{"compound": "Ba2Mn3As2O2", "space_group": "I4/mmm", "method": "r²SCAN", "remark": "may be too low, without LO-TO splitting", "highest phonon frequency [cm-1]": 436}
{"compound": "FeNbS5", "space_group": "P21/m", "method": "r2SCAN+rVV10", "remark": "may be too low, without LO-TO splitting", "highest phonon frequency [cm-1]": 527}
{"compound": "Ba4ZrRu3O12", "space_group": "R-3m", "method": "r²SCAN", "highest phonon frequency [cm-1]": 802, "mean phonon frequency [cm-1]": 302, "Debye temperature of the mean phonon frequency [K]": 579, "widest phonon gap [cm-1]": 92, "zero point energy [meV/atom]": 56.1, "isochoric specific heat at 298 K [J/(g K)]": 0.358}
{"compound": "Rb2KHgF6", "space_group": "P-1", "method": "r²SCAN", "remark": "has imaginary modes; may be too low, without LO-TO splitting", "highest phonon frequency [cm-1]": 479}
{"compound": "Cr3AlC2", "space_group": "P63/mmc", "method": "r²SCAN", "highest phonon frequency [cm-1]": 713, "mean phonon frequency [cm-1]": 363, "Debye temperature of the mean phonon frequency [K]": 695, "widest phonon gap [cm-1]": 99, "zero point energy [meV/atom]": 67.4, "isochoric specific heat at 298 K [J/(g K)]": 0.552}
{"compound": "Sr2MnHfO6", "space_group": "C2/m", "method": "r2SCAN+U", "highest phonon frequency [cm-1]": 831, "mean phonon frequency [cm-1]": 326, "Debye temperature of the mean phonon frequency [K]": 625, "zero point energy [meV/atom]": 60.6, "isochoric specific heat at 298 K [J/(g K)]": 0.392}
{"compound": "YbOCl (ytterbium oxychloride)", "space_group": "R-3m", "method": "r2SCAN+rVV10", "highest phonon frequency [cm-1]": 553, "highest longitudinal phonon frequency at gamma [cm-1]": 531, "mean phonon frequency [cm-1]": 255, "Debye temperature of the mean phonon frequency [K]": 489, "widest phonon gap [cm-1]": 84, "zero point energy [meV/atom]": 47.4}
{"compound": "Li2SiF6 (lithium hexafluorosilicate)", "space_group": "P321", "method": "r²SCAN", "highest phonon frequency [cm-1]": 847, "highest longitudinal phonon frequency at gamma [cm-1]": 847, "mean phonon frequency [cm-1]": 381, "Debye temperature of the mean phonon frequency [K]": 730, "widest phonon gap [cm-1]": 108, "zero point energy [meV/atom]": 70.8}
{"compound": "B20 NiSi", "space_group": "P213", "method": "r²SCAN", "highest phonon frequency [cm-1]": 401, "mean phonon frequency [cm-1]": 236, "Debye temperature of the mean phonon frequency [K]": 453, "widest phonon gap [cm-1]": 30, "zero point energy [meV/atom]": 43.9, "isochoric specific heat at 298 K [J/(g K)]": 0.510, "measured": "NiSi (Pnma): Debye temperature 497 K (single crystal, calorimetric, T^3 term of the low-temperature specific heat)"}
{"compound": "LiAsF6 (lithium hexafluoroarsenate)", "space_group": "R-3", "method": "r²SCAN", "highest phonon frequency [cm-1]": 753, "highest longitudinal phonon frequency at gamma [cm-1]": 753, "mean phonon frequency [cm-1]": 350, "Debye temperature of the mean phonon frequency [K]": 671, "widest phonon gap [cm-1]": 120, "zero point energy [meV/atom]": 65.0}
{"compound": "Sr2Al6O11", "space_group": "Pnnm", "method": "r²SCAN", "highest phonon frequency [cm-1]": 967, "mean phonon frequency [cm-1]": 446, "Debye temperature of the mean phonon frequency [K]": 855, "widest phonon gap [cm-1]": 0, "zero point energy [meV/atom]": 82.9, "isochoric specific heat at 298 K [J/(g K)]": 0.628}
{"compound": "Ca4Nb2O9", "space_group": "P21/c", "method": "r²SCAN", "highest phonon frequency [cm-1]": 801, "highest longitudinal phonon frequency at gamma [cm-1]": 801, "mean phonon frequency [cm-1]": 336, "Debye temperature of the mean phonon frequency [K]": 645, "widest phonon gap [cm-1]": 54, "zero point energy [meV/atom]": 62.5}
{"compound": "Rb2PaF7", "space_group": "C2/c", "method": "r²SCAN", "highest phonon frequency [cm-1]": 543, "mean phonon frequency [cm-1]": 216, "Debye temperature of the mean phonon frequency [K]": 414, "widest phonon gap [cm-1]": 19, "zero point energy [meV/atom]": 40.1, "isochoric specific heat at 298 K [J/(g K)]": 0.416}
{"compound": "Ge2ON2", "space_group": "Imm2", "method": "r²SCAN", "highest phonon frequency [cm-1]": 952, "highest longitudinal phonon frequency at gamma [cm-1]": 952, "mean phonon frequency [cm-1]": 462, "Debye temperature of the mean phonon frequency [K]": 887, "widest phonon gap [cm-1]": 206, "zero point energy [meV/atom]": 86.0}
{"compound": "La2MgSnO6", "space_group": "P21/c", "method": "r²SCAN", "highest phonon frequency [cm-1]": 658, "mean phonon frequency [cm-1]": 318, "Debye temperature of the mean phonon frequency [K]": 610, "widest phonon gap [cm-1]": 28, "zero point energy [meV/atom]": 59.2, "isochoric specific heat at 298 K [J/(g K)]": 0.388}
{"compound": "La2MgGeO6", "space_group": "R-3", "method": "r²SCAN", "highest phonon frequency [cm-1]": 725, "mean phonon frequency [cm-1]": 341, "Debye temperature of the mean phonon frequency [K]": 654, "widest phonon gap [cm-1]": 17, "zero point energy [meV/atom]": 63.4, "isochoric specific heat at 298 K [J/(g K)]": 0.413}
{"compound": "Ba2NbWN5", "space_group": "Cmc21", "method": "r²SCAN", "highest phonon frequency [cm-1]": 951, "highest longitudinal phonon frequency at gamma [cm-1]": 951, "mean phonon frequency [cm-1]": 338, "Debye temperature of the mean phonon frequency [K]": 649, "widest phonon gap [cm-1]": 43, "zero point energy [meV/atom]": 62.9}
{"compound": "SrB2O4 (strontium metaborate)", "space_group": "P21/c", "method": "r²SCAN", "highest phonon frequency [cm-1]": 1221, "highest longitudinal phonon frequency at gamma [cm-1]": 1221, "mean phonon frequency [cm-1]": 584, "Debye temperature of the mean phonon frequency [K]": 1121, "widest phonon gap [cm-1]": 0, "zero point energy [meV/atom]": 108.6}
{"compound": "MnFeSi2O6", "space_group": "C2/c", "method": "r2SCAN+U", "highest phonon frequency [cm-1]": 1094, "highest longitudinal phonon frequency at gamma [cm-1]": 1094, "mean phonon frequency [cm-1]": 457, "Debye temperature of the mean phonon frequency [K]": 876, "widest phonon gap [cm-1]": 93, "zero point energy [meV/atom]": 84.9}